Simulation summary

With DFT (PBE), we obtain for epsilon-zirconium dihydride (ZrH2) (I4/mmm) a lowest zone-centre optic mode frequency (negative when imaginary) of 1017 1/cm, a linear CTE α_avg (300 K) of 5.853 10⁻⁶/K, an average Grüneisen parameter at 300 K of 1.257, a heat capacity at constant pressure (300 K) of 30.48 J/(mol K) and an entropy at 298.15 K of 34.77 J/(mol K). In experiments on ZrH2 (I4/mmm), the linear thermal expansion coefficient is 9.3 10⁻⁶/K (polycrystal, 297 to 573 K, X-ray diffraction), the heat capacity is 31 J/(mol K) (single crystal, 298 K) and the standard entropy is 35 J/(mol K) (single crystal, 298 K).
With PET-OMAD-S (machine-learned potential), we obtain for antiperovskite Sc3SnC a lowest zone-centre optic mode frequency (negative when imaginary) of 148.6 1/cm, a linear CTE α_avg (300 K) of 7.877 10⁻⁶/K, an average Grüneisen parameter at 300 K of 1.229, a heat capacity at constant pressure (300 K) of 108.30 J/(mol K) and an entropy at 298.15 K of 125.65 J/(mol K).
With DFT (PBE), we obtain for rock-salt CsF (Fm-3m) a linear CTE α_avg (300 K) of 43.45 10⁻⁶/K, an average Grüneisen parameter at 300 K of 1.920, a heat capacity at constant pressure (300 K) of 52.52 J/(mol K) and an entropy at 298.15 K of 97.12 J/(mol K). As measured, it has a linear thermal expansion coefficient of 32 10⁻⁶/K (295 K), a Grüneisen parameter of 1.49 (expansion), a heat capacity of 51.09 J/(mol K) (298 K) and a standard entropy of 92.8 J/(mol K) (298.15 K, evaluated compilation).
Calculations on rock salt potassium fluoride (KF) with DFT (PBEsol) yield a linear CTE α_avg (300 K) of 33.41 10⁻⁶/K, an average Grüneisen parameter at 300 K of 1.617, a heat capacity at constant pressure (300 K) of 49.52 J/(mol K) and an entropy at 298.15 K of 66.66 J/(mol K). Experiment gives it a linear thermal expansion coefficient of 34.8 10⁻⁶/K (300 K), a Grüneisen parameter of 1.45 (298.15 K, thermodynamic), a heat capacity of 49.04 J/(mol K) (298 K) and a standard entropy of 66.57 J/(mol K) (298 K).
Calculations on TiMo2 (I4/mmm) with DFT (PBEsol) yield a lowest zone-centre optic mode frequency (negative when imaginary) of 224.1 1/cm, a linear CTE α_avg (300 K) of 6.112 10⁻⁶/K, a linear thermal expansion coefficient perpendicular to the c axis at 300 K of 7.021 10⁻⁶/K, a linear thermal expansion coefficient parallel to the c axis at 300 K of 4.293 10⁻⁶/K, an average Grüneisen parameter at 300 K of 1.514 and a heat capacity at constant pressure (300 K) of 71.07 J/(mol K).
Calculations on Y2WOs3Al8 (Cmcm) with a learned potential, quasi-harmonic to first order, at constant pressure, on a structure that the potential relaxed and DFT didn't yield a constant-pressure heat capacity at 300 K from a machine-learning potential of 318 J/(mol K).
With PET-OMAD-S (machine-learned potential), we obtain for SiGeO4 (I41md) a linear CTE α_avg (300 K) of 5.525 10⁻⁶/K, an average Grüneisen parameter at 300 K of 1.327, a heat capacity at constant pressure (300 K) of 96.06 J/(mol K) and an entropy at 298.15 K of 67.92 J/(mol K).
Calculations on cooperite (platinum(II) sulfide) (PtS) (under an applied pressure of 10 GPa) with DFT (PBEsol) yield a lowest zone-centre optic mode frequency (negative when imaginary) of 108.3 1/cm, a linear thermal expansion coefficient parallel to the c axis at 300 K of 4.019 10⁻⁶/K, an average Grüneisen parameter at 300 K of 0.307, a heat capacity at constant pressure (300 K) of 42.16 J/(mol K) and an entropy at 298.15 K of 54.66 J/(mol K). As measured, PtS (cooperite (B17), P42/mmc) at ambient pressure has a heat capacity of 43.4 J/(mol K) (298 K). As measured, PtS (cooperite, P42/mmc) at ambient pressure has a standard entropy of 13.16 cal/(mol K) (298.15 K).
With PET-OMAD-S (machine-learned potential), we obtain for magnesite (MgCO3) (R-3c) a linear CTE α_avg (300 K) of 9.665 10⁻⁶/K, an average Grüneisen parameter at 300 K of 1.151, a heat capacity at constant pressure (300 K) of 76.30 J/(mol K) and an entropy at 298.15 K of 65.25 J/(mol K). When MgCO3 (R-3c) is measured, the linear thermal expansion coefficient is 11 10⁻⁶/K (calcite, single value for anisotropic crystal), the Grüneisen parameter is 1.35 (single crystal, 298 K, thermodynamic, with Hill average bulk modulus), the heat capacity is 75.5 J/(mol K) (298.15 K, evaluated table of thermochemical data) and the standard entropy is 65.7 J/(mol K) (298 K).
With PET-OMAD-S (machine-learned potential), we obtain for K3Sb (P63/mmc) a lowest zone-centre optic mode frequency (negative when imaginary) of 35.28 1/cm, a linear CTE α_avg (300 K) of 42.87 10⁻⁶/K, a linear thermal expansion coefficient perpendicular to the c axis at 300 K of 36.45 10⁻⁶/K, a linear thermal expansion coefficient parallel to the c axis at 300 K of 55.69 10⁻⁶/K, an average Grüneisen parameter at 300 K of 1.607 and a heat capacity at constant pressure (300 K) of 104.40 J/(mol K).
With PET-OMAD-S (machine-learned potential), we obtain for matlockite-type BaFCl (under an applied pressure of 1.5 GPa) an entropy at 298.15 K of 104.97 J/(mol K).
With PBEsol+DMFT at 600 K, we obtain for Na2RhO3 (C2/m) (double counting: following, kelvin: 600) a magnetic-ion PDOS normalized to the total DOS at the poorer DMFT gap edge (0 when the gap is absent or determined by a wide band) of 0.0 % and an electronic heat capacity coefficient by DMFT of 30.6 mJ/(mol K²).
Calculations on B2 OsAl with DFT (PBEsol) yield a linear CTE α_avg (300 K) of 7.183 10⁻⁶/K, an average Grüneisen parameter at 300 K of 1.972, a heat capacity at constant pressure (300 K) of 45.82 J/(mol K) and an entropy at 298.15 K of 55.34 J/(mol K).
With PBEsol, harmonic, we obtain for Zr2SnB2 (P-6m2) an edge ratio ν_high/ν_low of the lowest-frequency vibrational band gap calculated with PBEsol (1 if no gap opens) of 1.76, a harmonic ZPVE at the GGA-PBEsol level of 63.1 meV atom⁻¹ and a vibrational entropy at 298 K (PBEsol) of 107.0 J/(mol K).
Calculations on ZnAl2SnAs4 (I-4) (temperature: 300) with PET-MAD, anharmonic (SCPH), at 300 K, on a structure that the potential relaxed and DFT didn't yield a V(300 K) from SCPH with an ML potential of 24.22 Å³ per atom and a SCPH vibrational entropy S_vib at 300 K (MLIP) of 249.6 J/(mol K).
With DFT (PBEsol), we obtain for D022 TaAl3 (I4/mmm) a lowest zone-centre optic mode frequency (negative when imaginary) of 162.7 1/cm, a linear CTE α_avg (300 K) of 8.771 10⁻⁶/K, a linear thermal expansion coefficient perpendicular to the c axis at 300 K of 8.384 10⁻⁶/K, a linear thermal expansion coefficient parallel to the c axis at 300 K of 9.545 10⁻⁶/K, an average Grüneisen parameter at 300 K of 1.560 and a heat capacity at constant pressure (300 K) of 89.28 J/(mol K). Experiment gives it a linear thermal expansion coefficient of 11.7 10⁻⁶/K.
Calculations on magnesium hafnate (MgHfO3) (R3c) with PBEsol, harmonic yield an edge ratio ν_high/ν_low of the lowest-frequency vibrational band gap calculated with PBEsol (1 if no gap opens) of 1.33, a harmonic ZPVE at the GGA-PBEsol level of 66.6 meV atom⁻¹ and a vibrational entropy at 298 K (PBEsol) of 91.5 J/(mol K).
Calculations on MnO2 (P2/m) with PET-OMat, quasi-harmonic to first order, at constant pressure (on a structure that the potential relaxed and DFT didn't) yield a constant-pressure heat capacity at 300 K from a machine-learning potential of 53.7 J/(mol K). When MnO2 (pyrolusite, P42/mnm) is measured, the heat capacity is 54.14 J/(mol K) (298 K).
Calculations on LuRhSn (P-62m) (element: Sn) with PBEsol, harmonic, at constant volume yield a vibrational heat capacity at 298 K from PBEsol harmonic phonon calculations of 72.6 J/(mol K).
With a learned potential, quasi-harmonic to first order, at constant pressure, on a structure that the potential relaxed and DFT didn't, we obtain for LuMnC2 (Pnma) a constant-pressure heat capacity at 300 K from a machine-learning potential of 78.8 J/(mol K).
With DFT (PBEsol), we obtain for α-lithium oxide (Li2O) a lowest zone-centre optic mode frequency (negative when imaginary) of 444.8 1/cm, a linear CTE α_avg (300 K) of 20.18 10⁻⁶/K, an average Grüneisen parameter at 300 K of 1.393, a heat capacity at constant pressure (300 K) of 53.76 J/(mol K) and an entropy at 298.15 K of 36.87 J/(mol K). In experiments on Li2O (Fm-3m), the linear thermal expansion coefficient is 33.6 10⁻⁶/K (300 to 1280 K, mean linear coefficient), the heat capacity is 54.1 J/(mol K) (298 K) and the standard entropy is 37.6 J/(mol K) (298 K).
Calculations on Y2MgB6 (R-3m) with PET-OMAD-S (machine-learned potential) yield a linear CTE α_avg (300 K) of 7.507 10⁻⁶/K, an average Grüneisen parameter at 300 K of 1.293, a heat capacity at constant pressure (300 K) of 158.85 J/(mol K) and an entropy at 298.15 K of 128.52 J/(mol K).
Calculations on Y4P3S (Pm-3m) with PET-OMAD-S (machine-learned potential) yield a linear CTE α_avg (300 K) of 7.828 10⁻⁶/K, an average Grüneisen parameter at 300 K of 1.301, a heat capacity at constant pressure (300 K) of 184.00 J/(mol K) and an entropy at 298.15 K of 222.64 J/(mol K).
With PET-MAD, harmonic (on a structure that the potential relaxed and DFT didn't), we obtain for Se2Cl2 (Pcca) a first phononic band gap edge ratio from a machine-learned interatomic potential (upper/lower, 1 when there is no gap) of 1.2, a MLIP zero-point energy E_ZPE of 24.7 meV atom⁻¹, a harmonic lattice entropy at 298 K from ML force field phonons of 186.8 J/(mol K) and a harmonic heat capacity at 298 K by a learned potential of 94.4 J/(mol K).
Calculations on barium triselenide (BaSe3) (P-421m) with PET-OMAD-S (machine-learned potential) yield a lowest zone-centre optic mode frequency (negative when imaginary) of 57.44 1/cm, a linear CTE α_avg (300 K) of 24.01 10⁻⁶/K, an average Grüneisen parameter at 300 K of 1.660, a heat capacity at constant pressure (300 K) of 100.28 J/(mol K) and an entropy at 298.15 K of 174.92 J/(mol K).
Calculations on GeSi3 (P3m1) with PET-OMAD-S (machine-learned potential) yield an entropy at 298.15 K of 93.96 J/(mol K).
With DFT (PBEsol), we obtain for sodium lanthanum sulfide (NaLaS2) (R-3m) a lowest zone-centre optic mode frequency (negative when imaginary) of 114.9 1/cm, a linear CTE α_avg (300 K) of 18.70 10⁻⁶/K, an average Grüneisen parameter at 300 K of 1.393, a heat capacity at constant pressure (300 K) of 96.52 J/(mol K) and an entropy at 298.15 K of 135.36 J/(mol K).
Calculations on Ba2CoWO6 (Fm-3m) with harmonic phonons (r2SCAN+U, with PBE+U's Born charges) yield a r²SCAN+U mean phonon frequency ⟨ω⟩ of 305 1/cm, an upper limit of the r²SCAN+U phonon spectrum of 812 1/cm, an E_ZPE (r²SCAN+U) of 56.7 meV atom⁻¹ and a harmonic isochoric heat capacity at 298 K from r2SCAN with a Hubbard U correction of 203 J/(mol K).
Calculations on IrRh (P4/mmm) with DFT (PBEsol) yield a linear CTE α_avg (300 K) of 6.784 10⁻⁶/K, an average Grüneisen parameter at 300 K of 2.392, a heat capacity at constant pressure (300 K) of 49.50 J/(mol K) and an entropy at 298.15 K of 65.62 J/(mol K).
Calculations on rhombohedral aluminum carbide (Al4C3) (R-3m) (under an applied pressure of 20 GPa) with DFT (PBEsol) yield an entropy at 298.15 K of 76.72 J/(mol K). In the lab, Al4C3 (R-3m) at ambient pressure shows a standard entropy of 89 J/(mol K) (298 K).
With PET-OMAD-S (machine-learned potential), we obtain for CaCd (R-3m) a linear CTE α_avg (300 K) of 20.06 10⁻⁶/K, an average Grüneisen parameter at 300 K of 1.444, a heat capacity at constant pressure (300 K) of 49.80 J/(mol K) and an entropy at 298.15 K of 88.90 J/(mol K).
Calculations on Y2IClO6 (P21212) (element: I) with a learned potential, harmonic, on a structure that the potential relaxed and DFT didn't yield a first phononic band gap edge ratio from a machine-learned interatomic potential (upper/lower, 1 when there is no gap) of 1.07, a MLIP zero-point energy E_ZPE of 67.4 meV atom⁻¹, a harmonic lattice entropy at 298 K from ML force field phonons of 202 J/(mol K), an average vibrational frequency of I from a machine-learning potential of 295 1/cm and a MLIP-predicted per-axis RMS thermal displacement of I atoms at 298 K of 0.059 Å.